Calculated properties

cubic perovskite SrVO3, +6.75% [110]/[001] shear strain | PBEsol+DMFT | electronic heat capacity coefficient γ 7.865 mJ/(mol K²) [measured: SrVO3 (Pm-3m): Sommerfeld coefficient = 8.2 mJ/(mol K²) (from about 0.5 to 20 K, by heat-pulse calorimetry, on a polycrystal)]
BaMnN3 in Cmcm | PBEsol+DMFT | electronic heat capacity coefficient γ 4.625 mJ/(mol K²)
CrRu2Rh6 in C2/m, #12 | PBEsol+DMFT | electronic heat capacity coefficient γ 29.547 mJ/(mol K²)
V3S3Se2Te in P3m1, #156 | PBEsol+DMFT | electronic heat capacity coefficient γ 44.604 mJ/(mol K²)
NbIr5 in P2/m, #10 | PBEsol+DMFT | electronic heat capacity coefficient γ 8.982 mJ/(mol K²)
Nb2Se in P4/nmm, #129 | PBEsol+DMFT | electronic heat capacity coefficient γ 4.692 mJ/(mol K²)
VB2 in R-3m, on the lattice of WB2 | PBEsol+DMFT | electronic heat capacity coefficient γ 1.713 mJ/(mol K²) [measured: unstrained VB2 (P6/mmm): Sommerfeld coefficient = 4.74 mJ/(mol K²)]
Sc2NbB6 in P6/mmm, +5.4% shear strain between [11-20] and [1-100] | PBEsol+DMFT | electronic heat capacity coefficient γ 4.221 mJ/(mol K²)